Formula & Space group & System & Theory & Result & experiment \\
\hline
PdTe2 & P-3m1 & - & PBEsol & lowest optical phonon frequency at Γ (imaginary shown as negative) 81.05 1/cm; orientation-averaged linear thermal expansion coefficient α_L(300 K) 12.49 ×10⁻⁶ K⁻¹; Gruneisen gamma at room temperature 1.485; C_p at room temperature 74.79 J/(mol K); absolute entropy at 298.15 K 125.04 J/(mol K) & linear thermal expansion coefficient 30 10⁻⁶/K (Cd(OH)2 (C6) type, along c, 293 to 557 K, high-temperature X-ray diffraction), heat capacity 18.31 cal/(mol K) (298 K), standard entropy 126.6 J/(mol K) (merenskyite, 298.15 K) \\
zircon-type lutetium orthophosphate (LuPO4) & I4_1/amd & P = 3 GPa & PBEsol & lowest optical phonon frequency at Γ (imaginary shown as negative) 100.3 1/cm; orientation-averaged linear thermal expansion coefficient α_L(300 K) 3.716 ×10⁻⁶ K⁻¹; linear thermal expansivity normal to the c-axis at room temperature 2.980 ×10⁻⁶ K⁻¹; linear thermal expansion coefficient parallel to the c axis at room temperature 5.189 ×10⁻⁶ K⁻¹; Gruneisen gamma at room temperature 0.774; C_p at room temperature 100.20 J/(mol K) & LuPO4 (I41/amd) at ambient pressure: linear thermal expansion coefficient 6 10⁻⁶/K (in the basal plane, 298 to 1273 K, high-temperature powder XRD), linear thermal expansion coefficient 7.2 10⁻⁶/K (along c, 298 to 1273 K, high-temperature powder XRD), heat capacity 99.72 J/(mol K) (298.15 K, fit to adiabatic and drop calorimetry); LuPO4 (zircon, I41/amd) at ambient pressure: linear thermal expansion coefficient 6.44 10⁻⁶/K (298 to 1273 K, average over axes, high-temperature XRD) \\
chalcopyrite copper indium ditelluride (CuInTe2) & - & P = 3 GPa & PBEsol & lowest optical phonon frequency at Γ (imaginary shown as negative) 40.35 1/cm; orientation-averaged linear thermal expansion coefficient α_L(300 K) 3.412 ×10⁻⁶ K⁻¹; Gruneisen gamma at room temperature 0.467; C_p at room temperature 96.24 J/(mol K); absolute entropy at 298.15 K 169.96 J/(mol K) & CuInTe2 (I-42d) at ambient pressure: standard entropy 180.8 J/(mol K) (298 K, integrated from measured Cp, low-temperature calorimetry); CuInTe2 (chalcopyrite, I-42d) at ambient pressure: linear thermal expansion coefficient 7.1 10⁻⁶/K (300 K) \\
Be5Pt & F-43m & - & LDA & lowest optical phonon frequency at Γ (imaginary shown as negative) 288.4 1/cm; orientation-averaged linear thermal expansion coefficient α_L(300 K) 9.348 ×10⁻⁶ K⁻¹; Gruneisen gamma at room temperature 1.592; C_p at room temperature 101.58 J/(mol K); absolute entropy at 298.15 K 81.42 J/(mol K) & - \\
Cd3SnSe4 & P4/mmm & - & PET-OMAD-S (machine-learned potential) & lowest optical phonon frequency at Γ (imaginary shown as negative) 28.77 1/cm; orientation-averaged linear thermal expansion coefficient α_L(300 K) 17.93 ×10⁻⁶ K⁻¹; linear thermal expansivity normal to the c-axis at room temperature 18.12 ×10⁻⁶ K⁻¹; linear thermal expansion coefficient parallel to the c axis at room temperature 17.54 ×10⁻⁶ K⁻¹; Gruneisen gamma at room temperature 1.962; C_p at room temperature 201.76 J/(mol K) & - \\
wurtzite ZnS & P63mc & at 10 GPa & PBEsol & lowest optical phonon frequency at Γ (imaginary shown as negative) 55.11 1/cm; orientation-averaged linear thermal expansion coefficient α_L(300 K) 1.680 ×10⁻⁶ K⁻¹; linear thermal expansivity normal to the c-axis at room temperature 2.021 ×10⁻⁶ K⁻¹; Gruneisen gamma at room temperature 0.291; C_p at room temperature 43.60 J/(mol K); absolute entropy at 298.15 K 56.42 J/(mol K) & ZnS (phase not stated) at ambient pressure: Grüneisen parameter 0.63 (298 K); ZnS (sphalerite, F-43m) at ambient pressure: standard entropy 57.7 J/(mol K) (298.15 K); ZnS (wurtzite 2H, P63mc) at ambient pressure: linear thermal expansion coefficient 6.2 10⁻⁶/K (298 K, average coefficient); ZnS (zincblende, F-43m) at ambient pressure: heat capacity 46.1 J/(mol K) (300 K) \\
wurtzite boron monophosphide (BP) & - & - & PBEsol & lowest optical phonon frequency at Γ (imaginary shown as negative) 209.6 1/cm; orientation-averaged linear thermal expansion coefficient α_L(300 K) 2.791 ×10⁻⁶ K⁻¹; linear thermal expansivity normal to the c-axis at room temperature 2.710 ×10⁻⁶ K⁻¹; linear thermal expansion coefficient parallel to the c axis at room temperature 2.954 ×10⁻⁶ K⁻¹; Gruneisen gamma at room temperature 0.673; C_p at room temperature 29.42 J/(mol K) & BP (F-43m): linear thermal expansion coefficient 3 10⁻⁶/K (300 K), heat capacity 29.6 J/(mol K) (300 K); BP (zincblende, F-43m): linear thermal expansion coefficient 3.65 10⁻⁶/K \\
ZrIr2Zn & Fm-3m & - & PET-OMAD-S (machine-learned potential) & lowest optical phonon frequency at Γ (imaginary shown as negative) 147.7 1/cm; orientation-averaged linear thermal expansion coefficient α_L(300 K) 8.179 ×10⁻⁶ K⁻¹; Gruneisen gamma at room temperature 2.027; C_p at room temperature 96.36 J/(mol K); absolute entropy at 298.15 K 139.00 J/(mol K) & - \\
FeB-type titanium monoboride (TiB) & - & - & PET-OMAD-S (machine-learned potential) & lowest optical phonon frequency at Γ (imaginary shown as negative) 253.5 1/cm; orientation-averaged linear thermal expansion coefficient α_L(300 K) 6.497 ×10⁻⁶ K⁻¹; Gruneisen gamma at room temperature 1.272; C_p at room temperature 35.96 J/(mol K); absolute entropy at 298.15 K 28.08 J/(mol K) & linear thermal expansion coefficient 8.6 10⁻⁶/K, standard entropy 24.24 J/(mol K) (298 K) \\
fluorite-type strontium dichloride (SrCl2) & - & P = 1.5 GPa & PET-OMAD-S (machine-learned potential) & lowest optical phonon frequency at Γ (imaginary shown as negative) 153.7 1/cm; orientation-averaged linear thermal expansion coefficient α_L(300 K) 19.85 ×10⁻⁶ K⁻¹; Gruneisen gamma at room temperature 1.776; C_p at room temperature 74.01 J/(mol K); absolute entropy at 298.15 K 110.97 J/(mol K) & SrCl2 (Fm-3m) at ambient pressure: linear thermal expansion coefficient 21 10⁻⁶/K (298 K), standard entropy 115 J/(mol K) (298.15 K, evaluated compilation); SrCl2 (α, Fm-3m) at ambient pressure: heat capacity 18.07 cal/(mol K) (298 K) \\
defect chalcopyrite cadmium gallium telluride (CdGa2Te4) & I-4 & - & PBEsol & lowest optical phonon frequency at Γ (imaginary shown as negative) 49.45 1/cm; orientation-averaged linear thermal expansion coefficient α_L(300 K) 8.590 ×10⁻⁶ K⁻¹; Gruneisen gamma at room temperature 0.614; C_p at room temperature 169.68 J/(mol K); absolute entropy at 298.15 K 308.00 J/(mol K) & - \\
ordered InP0.75As0.25 & I-42m & - & PET-OMAD-S (machine-learned potential) & lowest optical phonon frequency at Γ (imaginary shown as negative) 62.35 1/cm; orientation-averaged linear thermal expansion coefficient α_L(300 K) 4.156 ×10⁻⁶ K⁻¹; Gruneisen gamma at room temperature 0.529; C_p at room temperature 45.92 J/(mol K); absolute entropy at 298.15 K 67.98 J/(mol K) & - \\
HfRh3 & Pm-3m & - & PET-OMAD-S (machine-learned potential) & lowest optical phonon frequency at Γ (imaginary shown as negative) 134.6 1/cm; orientation-averaged linear thermal expansion coefficient α_L(300 K) 8.580 ×10⁻⁶ K⁻¹; Gruneisen gamma at room temperature 2.133; C_p at room temperature 96.68 J/(mol K); absolute entropy at 298.15 K 136.48 J/(mol K) & - \\
wurtzite gallium(III) antimonide (GaSb) & P6_3mc & - & PET-OMAD-S (machine-learned potential) & lowest optical phonon frequency at Γ (imaginary shown as negative) 39.80 1/cm; orientation-averaged linear thermal expansion coefficient α_L(300 K) 7.148 ×10⁻⁶ K⁻¹; linear thermal expansivity normal to the c-axis at room temperature 7.307 ×10⁻⁶ K⁻¹; linear thermal expansion coefficient parallel to the c axis at room temperature 6.829 ×10⁻⁶ K⁻¹; Gruneisen gamma at room temperature 0.736; C_p at room temperature 47.92 J/(mol K) & GaSb (F-43m): linear thermal expansion coefficient 6.7 10⁻⁶/K (300 K), Grüneisen parameter 0.75 (high-temperature value, thermal expansion), heat capacity 48.5 J/(mol K) (298.15 K); GaSb (zincblende, F-43m): linear thermal expansion coefficient 6.7 10⁻⁶/K, linear thermal expansion coefficient 6.9 10⁻⁶/K (300 K) \\